Calculated properties

Ta5Mo2 in R-3m
functional: HSE
formation energy: -0.14 eV/atom

KCl
functional: revPBE+D3
volume: 31.6 Å³/atom
experiment: volume = 31.15 Å³/atom (diffraction)

Al2NP in P3m1, at 7.5 GPa
functional: r²SCAN
lowest optical phonon at the zone centre (negative if imaginary): 156.6 cm⁻¹

alpha-ZnP2O6
functional: GW (G₀W₀@r²SCAN)
computed band gap: 8.58 eV

HfZrCu6 in No. 25
functional: r²SCAN
plasma frequency: 4.16 eV
rms Fermi velocity: 4.09 ×10⁵ m/s
resistivity times mean free path: 12.4 ×10⁻¹⁶ Ω m²
lowest plasma frequency: 3.54 eV
highest plasma frequency: 4.95 eV
resistivity times mean free path along best axis: 8.62 ×10⁻¹⁶ Ω m²

ZnHgS2 in No. 31, biaxially strained by +1.5% in the (001) plane
functional: r²SCAN
computed band gap: 0.93 eV

NaScP2S6 in No. 163
functional: r²SCAN, without spin-orbit coupling, over all directions
electron effective mass: 3.16 m_e

BaLaTe2 in No. 166, (0001) in-plane biaxial strain of +2%, no out-of-plane cell relaxation
functional: HSE
lowest optical phonon at the zone centre (negative if imaginary): 77.18 cm⁻¹

CaSi2O5 in P-1, O vacancy, site 2i at 0.07 0.2 0.39, in the growth that favours it most
functional: r²SCAN with HSE06 band edges
formation energy with Fermi level at valence band top (charge +2): -5.71 eV
formation energy with Fermi level at valence band top (charge +1): -1.66 eV
formation energy with Fermi level at valence band top (charge 0): 1.38 eV
formation energy with Fermi level at valence band top (charge -1): 7.74 eV
formation energy with Fermi level at valence band top (charge -2): 14.38 eV

Na2BeF4 in No. 14, conduction electrons
functional: r²SCAN + spin-orbit coupling
highest power factor over relaxation time (300 K): 3.4 ×10¹⁰ W/(m K² s)
highest power factor over relaxation time (600 K): 9.3 ×10¹⁰ W/(m K² s)
highest power factor over relaxation time (900 K): 17 ×10¹⁰ W/(m K² s)

C7H6ClN5 in P21/c
functional: r²SCAN+rVV10
electron density of states mass: 4.9 m_e
effective density of conduction states at 300 K: 2.7e+20 per cm³
distance to the next conduction band: 0.00 eV
hole mass: 12 m_e
hole density of states mass: 11 m_e
effective density of valence states at 300 K: 9.6e+20 per cm³

LiTl2Rh3F12 in No. 166
functional: r²SCAN + spin-orbit coupling
valence spin splitting: 0.00 meV
valence spin splitting coefficient α: 0.00 eV Å
conduction spin splitting: 0.00 meV
conduction spin splitting coefficient α: 0.00 eV Å

Hf3Cu4 in No. 139
functional: r²SCAN
computed band gap with spin-orbit coupling: 0.00 eV

Ir(001) in contact with TiO2(001) (anatase type)
functional: r²SCAN+rVV10
spacing: 1.70 Å

RbKMnI4 in P21/m
functional: r²SCAN+U+rVV10
nearest neighbours (Mn–I): 2.70 Å
nearest neighbours (K–I): 3.51 Å
nearest neighbours (Rb–I): 3.61 Å

C10H14Cl2F5N3Ti in No. 15
functional: r²SCAN+rVV10
mean Bader charge (N): -1.20 e
mean Bader charge (H): 0.10 e
mean Bader charge (Ti): 2.05 e
mean Bader charge (C): 0.48 e
mean Bader charge (Cl): -0.67 e
mean Bader charge (F): -0.68 e